Within PBEsol+DMFT, monoclinic V2IrTe6(010) [C2/m, no. 12] (film 4.0 angstroms in thickness) is found to have an electronic specific heat coefficient C_el/T of 80.820 mJ/(mol K²). Within PET-OMAD-S (machine-learned potential), trigonal CSi5 [P3m1, no. 156] is found to have a softest optical mode frequency at q = 0 (negative if unstable) of 94.13 cm-1, a mean coefficient of linear thermal expansion at T = 300 K of 3.029 ppm/K, a Grüneisen γ(300 K) of 0.487, a molar heat capacity at constant pressure and 300 K of 113.52 J/(mol K) and a standard entropy at 298.15 K of 105.42 J/(mol K). Within r²SCAN, orthorhombic CaAlB14 [Imma, no. 74] is found to have an E_above_hull of 48 meV/atom, a cohesive energy per atom of 5.97 eV atom⁻¹, a density of states at the Fermi energy of 0.07 per eV per atom, a bare linear specific-heat coefficient γ_b of 2.7 mJ/(mol K²) and a ρ_calc of 2.85 g/cm^3. monoclinic Ba3Ag4Ge2 [C2/m, no. 12] was studied in r²SCAN, where its E_above_hull equals 47 meV/atom, its cohesive energy per atom equals 3.21 eV atom⁻¹, its density of states at the Fermi energy equals 0.49 per eV per atom, its bare linear specific-heat coefficient γ_b equals 10.44 mJ/(mol K²) and its ρ_calc equals 6.21 g/cm^3. 2H-moly disulfide (MoS2) [P63/mmc, no. 194] was studied in r2SCAN+rVV10, where its volume V at T = 300 K equals 18.22 Å³ per atom, its mass density at 300 K equals 4.86 g/cm^3, its static-lattice bulk modulus equals 40 GPa, its incompressibility at 0 K equals 39 GPa, its incompressibility at 300 K equals 37 GPa and its C_p(300 K) equals 62.7 J/(mol K). Measurements on it find a volume of 17.86 Å³/atom (diffraction), a density of 5060 kg/m³ (hexagonal, 298 K), a bulk modulus of 53.4 GPa (powder, energy-dispersive synchrotron XRD in a diamond anvil cell) and a heat capacity of 15.406 cal/(mol K) (298 K). orthorhombic CoPt2 [Immm, no. 71] was studied in r²SCAN, where its E_above_hull equals 51 meV/atom, its cohesive energy per atom equals 5.46 eV atom⁻¹, its density of states at the Fermi energy equals 0.66 per eV per atom, its bare linear specific-heat coefficient γ_b equals 4.68 mJ/(mol K²), its ρ_calc equals 17.64 g/cm^3 and its formation energy per atom including spin-orbit coupling equals -0.088 eV atom⁻¹. Within r²SCAN, CuAuGe [P4/nmm] is found to have an E_above_hull of 113 meV/atom, a cohesive energy per atom of 3.66 eV atom⁻¹, a density of states at the Fermi energy of 0.34 per eV per atom, a bare linear specific-heat coefficient γ_b of 2.40 mJ/(mol K²), a ρ_calc of 11.55 g/cm^3 and a formation energy per atom including spin-orbit coupling of 0.069 eV atom⁻¹. monoclinic Mo4Mn2Zn3C3 [C2/c, no. 15] was studied in r²SCAN, where its E_above_hull equals 98 meV/atom, its cohesive energy per atom equals 4.72 eV atom⁻¹, its density of states at the Fermi energy equals 0.50 per eV per atom, its bare linear specific-heat coefficient γ_b equals 14.0 mJ/(mol K²) and its ρ_calc equals 7.91 g/cm^3. tetragonal BaCa2MgCu [P4/mmm, no. 123] was studied in r²SCAN, where its E_above_hull equals 93 meV/atom, its cohesive energy per atom equals 2.35 eV atom⁻¹, its density of states at the Fermi energy equals 0.72 per eV per atom, its bare linear specific-heat coefficient γ_b equals 8.50 mJ/(mol K²) and its ρ_calc equals 2.95 g/cm^3. Within PBEsol+DMFT, monoclinic Mg4NiPtS8 [C2/m, no. 12] ([100] axis strained uniaxially by +0.8%) is found to have an electronic specific heat coefficient C_el/T of 9.60 mJ/(mol K²). SrAgAs [P63/mmc] was studied in PET-OMAD-S (machine-learned potential), where its standard entropy at 298.15 K equals 128.22 J/(mol K). amorphous Zn–Sn–Mg–O (25.1 at.% Zn, 13.4 at.% Sn, 4.8 at.% Mg and 56.7 at.% O) was studied in r2SCAN+rVV10 (remark: a learned potential made the glass), where its vibrational entropy (300 K) equals 2.59 k_B per atom and its zero-point vibrational energy (ZPVE) equals 62.9 meV/atom. monoclinic Cs2Bi4Se7 [P21/m, no. 11] was studied in r2SCAN+rVV10, harmonic, where its band-edge frequency ratio f_upper/f_lower of the first phononic bandgap calculated with r2SCAN (1 if no gap exists) equals 1, its phonon zero-point energy computed with the r2SCAN functional equals 17.5 meV/atom and its harmonic vibrational entropy at 298 K from r2SCAN equals 623 J/(mol K). tetragonal SrMgIn3 [I-4m2, no. 119] was studied in r²SCAN, where its vibrational entropy at 50 K equals 38.5 J/(mol K), its vibrational entropy at 100 K equals 95.0 J/(mol K), its vibrational entropy at 200 K equals 170.5 J/(mol K), its vibrational entropy at 298 K equals 218.0 J/(mol K), its vibrational entropy at 600 K equals 304.0 J/(mol K) and its vibrational entropy at 1000 K equals 367.0 J/(mol K). hexagonal EuZnPH [P63mc, no. 186] was studied in r²SCAN, where its E_above_hull equals 0.0 meV/atom, its cohesive energy per atom equals 3.21 eV atom⁻¹, its density of states at the Fermi energy equals 0.20 per eV per atom, its bare linear specific-heat coefficient γ_b equals 1.88 mJ/(mol K²) and its ρ_calc equals 5.93 g/cm^3. Within r2SCAN+rVV10, CoMnSe4 [P2/m] is found to have an E_above_hull of 45 meV/atom, a cohesive energy per atom of 3.69 eV atom⁻¹, a density of states at the Fermi energy of 0.42 per eV per atom, a bare linear specific-heat coefficient γ_b of 5.94 mJ/(mol K²) and a ρ_calc of 6.18 g/cm^3.